DFT-r2SCAN predicts that the F-N pair (F_O–N_O) in anatase titanium dioxide has a pairing energy for F_O[+1] + N_O[-1] ⇌ (F_O-N_O)[0] (energy cost of separating the pair) of 0.12 eV.
r2SCAN+U predicts that Ce3NaO8Rb4 (R-3m) has a Fermi-level density of states of 0.73 per eV per atom.
optB86b-vdW gives AuCu3-type LaPd3 an average volume per atom of 18.4 Å³ per atom. As measured, it has a volume of 18.98 Å³/atom (diffraction).
r2SCAN+U gives pyrochlore F6Hg2Mn2S an electron density-of-states effective mass of 0.43 mₑ, a NC (300 K) of 7.1e+18 cm⁻³, a spacing of the two lowest conduction bands in the spin channel of the CBM of 2.42 eV, an effective mass (holes) of 3.3 mₑ, a density-of-states mass md* for holes of 5.2 mₑ and a VB effective density of states at 300 K of 3e+20 cm⁻³.
r2SCAN+rVV10 gives P63/mmc tungsten diselenide (0001) covered by P4/nmm PrSF(001) a W_sep of 0.301 J m-2, a shortest film–substrate distance of 3.60 Å and an interfacial dipole energy of 0.0514 eV.
DFT-r2SCAN gives Au6CrZn2 (P-1) a minimum gold–zinc bond distance d_min of 2.68 Å and a minimum chromium–gold bond distance d_min of 2.78 Å.
DD-r2SCANH+SOC predicts that Co2NbSi2Ta (P-4m2) (remark: doubtful: the step to a band edge, which was taken from another method's bands, may not hold here) has a theoretical band gap of 1.37 eV.
DFT-HSE06 predicts that In2ORb2Sb2 (C2/m) has a theoretical band gap of 1.16 eV.
r2SCAN+rVV10 gives Pnma gadolinium orthogallate (001) covered by R-3m PtCoO2(0001) (remark: this method failed a lab check: work of separation) a W_sep of 3.34 J m-2.
HSE06 + spin-orbit coupling gives BiTe2 (C2/m) an intrinsic conductivity normalised by the relaxation time τ at 300 K of 0.068 ×10¹⁸ per Ω m s, an intrinsic conductivity normalised by the relaxation time τ at 600 K of 0.78 ×10¹⁸ per Ω m s and an intrinsic conductivity normalised by the relaxation time τ at 900 K of 2.5 ×10¹⁸ per Ω m s.
DFT-r2SCAN gives Al2Ni6Y3 (Im-3m) an interstitial electron count per f.u. of 0.10.
DFT-HSE06 gives CoPtNi2Si4 (Amm2) (Amm2 order with 60% unlike pairs) an electronic density of states near the Fermi level (within about 0.4 eV) of 0.218 states/eV per atom.
r2SCAN+U predicts that CrF5Mg (P212121) has a size of the Cr NMR quadrupolar coupling CQ of 6.16 MHz and a max. NQR freq. (Cr) of 3.11 MHz.
r2SCAN+rVV10 predicts that SrThBr6 (Pmma) has an electron band mass of 13.00 mₑ.
DFT-r2SCAN gives SrAl2O4 (Pnma) a Vzz at the Sr nucleus of 11.7 ×10²¹ V/m², a (Vxx − Vyy)/Vzz at the Sr site of 0.69, a size of the Sr NMR quadrupolar coupling CQ of 86.1 MHz and a max. NQR freq. (Sr) of 13.8 MHz.
DFT-r2SCAN gives MnPd3Zn (Cmcm) a minimum manganese–palladium bond distance d_min of 2.61 Å and a minimum palladium–zinc bond distance d_min of 2.62 Å.
r2SCAN+rVV10 gives Ba2BiAlSe5 (Cmc21) a spontaneous polarization Ps of 24.1 μC/cm2, a ferroelectric switching barrier (upper bound) of 177 meV atom⁻¹, a polar well depth ΔE per atom (upper bound) of 148 meV atom⁻¹, an upper bound on the ideal switching field of 105 MV/cm and an E_nonpolar − E_polar of 148 meV atom⁻¹.
PBEsol+DMFT gives MgZrCo2 (Fm-3m) (+3% biaxial strain in the (110) plane) a largest paramagnetic-state d-shell local moment at long times of 0.163 μB, a max. instantaneous d moment of 1.410 μB and a quasi-particle mass in units of the bare band mass of 1.444.
DFT-r2SCAN predicts that Sc3Ni8Ag (R3m) has a magnetization of 0.035 T and a spin polarization ratio at the Fermi level of -12 %.
r2SCAN+rVV10 gives amorphous gallium magnesium indium tin oxide (Ga0.37Mg0.29In0.28Sn0.06O1.385) (remark: a learned potential made the glass) a harmonic lattice specific heat CV at 100 K of 0.193 kJ/(kg K), a harmonic lattice specific heat CV at 150 K of 0.295 kJ/(kg K), a harmonic lattice specific heat CV at 200 K of 0.375 kJ/(kg K), a harmonic lattice specific heat CV at 250 K of 0.435 kJ/(kg K), a harmonic lattice specific heat CV at 300 K of 0.479 kJ/(kg K) and a harmonic lattice specific heat CV at 400 K of 0.533 kJ/(kg K).
DFT-r2SCAN predicts that KNaCmNbO5 (P4/nmm) has an abs(ms) on Cm (SOC) of 6.34 μB.
r2SCAN+D3(BJ) predicts that BiInS6Sb2 (Cm) (at 2 GPa) has a lowest optical-branch frequency at the BZ center (negative for an imaginary mode) of 54.25 cm^-1.
r2SCAN shifted to the HSE06 gap gives KZn2AcF8 (I-4) a zero-frequency electronic refractive index of 1.47, an ε∞ of 2.15, a refractive index at 589 nm of 1.47, a long-wavelength birefringence of 0.003, an optical anisotropy Δn (589 nm) of 0.004 and an Abbe number (νd) of 95.
r2SCAN+rVV10 gives calcium hafnium sulfide (CaHfS3) (Pnma) a magnetization M of 0.00 μB per atom.
r2SCAN+rVV10 gives Br6GeLi2Pb (R3) a mean atoms-in-molecules (AIM) basin volume for Li of 3.9 Å3, a mean atoms-in-molecules (AIM) basin volume for Pb of 26.1 Å3, a mean atoms-in-molecules (AIM) basin volume for Ge of 19.1 Å3 and a mean atoms-in-molecules (AIM) basin volume for Br of 37.3 Å3.
anisotropic Eliashberg theory in r2SCAN predicts that RuSc2Tc (Fm-3m) has a superconducting transition temperature from anisotropic Eliashberg theory with the r2SCAN functional of 6.9 K.
r2SCAN with HSE06 band edges predicts that P on S's site in RbPt2S3 (R-3m) (in the growth that favours it most) has a formation energy (charge +1, Fermi level at VBM) of 0.44 eV, a formation energy (charge 0, Fermi level at VBM) of 1.18 eV and a formation energy (charge -1, Fermi level at VBM) of 2.50 eV.
MACE-MPA-0 (machine-learned potential) predicts that CdGeO4Pb (Pmc21) ((100) biaxial strain, ε = +1.6%) has a lowest optical-branch frequency at the BZ center (negative for an imaginary mode) of -26.44 cm^-1.
DFT-r2SCAN gives AgAsO4 (C2/c) (evaluated at temperature T = 300 K) a cubic anharmonicity of the forces at classical thermal amplitudes as a percentage of the harmonic term of 16, a 4ph percentage of the scattering rate of heat-carrying modes of 17 and a wave-like tunneling share of κL in percent of 3.
DFT-HSE06 predicts that p-type carriers in CsDyS2 (R-3m) has a 900 K Seebeck coefficient when doped to 1e+18 carriers per cubic centimeter of 750 μV/K, a 900 K Seebeck coefficient when doped to 1e+19 carriers per cubic centimeter of 552 μV/K, a 900 K Seebeck coefficient when doped to 1e+20 carriers per cubic centimeter of 356 μV/K and a 900 K Seebeck coefficient when doped to 1e+21 carriers per cubic centimeter of 183 μV/K.
DFT-r2SCAN predicts that a neutral missing Ta atom in BiPd6Ta (P4/mmm) (supercell of 32 atoms) has a mean outward NN displacement Δr around the defect of 0.014 Å and a largest displacement magnitude among host-lattice atoms of 0.124 Å.
r2SCAN+rVV10 predicts that CoSbTe3 (Pnma) has an average net Bader charge per Co atom of 0.21 e, an average net Bader charge per Sb atom of 0.50 e and an average net Bader charge per Te atom of -0.24 e.